DFT results

Within PBEsol+DMFT, the (111) face of Ni3Sb (space group Pm-3m) (8.5-Å-thick slab) is found to have an electronic heat capacity coefficient γ of 10.700 mJ/(mol K²).

LaRhGe3 (space group I4mm) was studied in r2SCAN meta-GGA, where its superconducting gap equals 0.022 meV, its London penetration depth equals 57 nm, its coherence length equals 4300 nm, its Sommerfeld coefficient with phonon enhancement equals 5.3 mJ/(K² mol of formula units), its states of both spins at Fermi level equals 0.33 per eV per atom and its plasma energy equals 4.0 eV. When LaRhGe3 (I4mm) is measured, the Sommerfeld coefficient is 4.92 mJ/(mol K²) (by heat capacity, on a single crystal).

fcc Rh was studied in GGA-PBEsol, where its mean linear thermal expansion coefficient at 300 K equals 7.665 10⁻⁶/K, its mean Grüneisen parameter at 300 K equals 2.285, its heat capacity at constant pressure at 300 K equals 24.69 J/(mol K) and its entropy at 298.15 K equals 30.84 J/(mol K). Experiment gives Rh (Fm-3m) a linear thermal expansion coefficient of 8.4 10⁻⁶/K (fcc), a Grüneisen parameter of 2.2 (fcc), a heat capacity of 25.8 J/(mol K) (273 to 373 K, mean over the range) and a standard entropy of 7.53 cal/(mol K) (fcc).

Within r2SCAN+rVV10, amorphous B42Si29H16N13 at 2.162 g/cm³ (remark: a learned potential made the glass) is found to have a vibrational entropy at 300 K of 1.27 k_B per atom and a zero-point energy of 126 meV/atom.